Calculated properties

MnAl2O4 spinel by r2SCAN -> bulk modulus 200 GPa [lab value: bulk modulus 200 GPa (single crystal, Brillouin scattering)]
V6GaN in R-3 by MACE-MPA-0 (machine-learned potential) -> bulk modulus 131 GPa